Computed values

## tetragonal VLaO4
r2SCAN meta-GGA results
K_0: 115 GPa
measured: VLaO4 (I41/amd): bulk modulus = 93 GPa (nanostructure, high-pressure XRD)

## AlCu2 (P-3m1)
r2SCAN meta-GGA results
partial DOS of Cu 3d states at E_F per eV and Cu atom: 0.073
partial DOS of Al 3p states at E_F per eV and Al atom: 0.32

## FeY2Ge2 (C2/m)
r2SCAN meta-GGA results
K_0: 88 GPa

## TiSi on AlAs(110)
r2SCAN with HSE06 band edges results
remark: this method failed a lab check: a barrier's change between two contacts on one III–V crystal; this method failed a lab check: a barrier's change between two nitrides or other such compounds on Si or Ge
electron Schottky barrier: 0.654 eV
hole Schottky barrier: 1.34 eV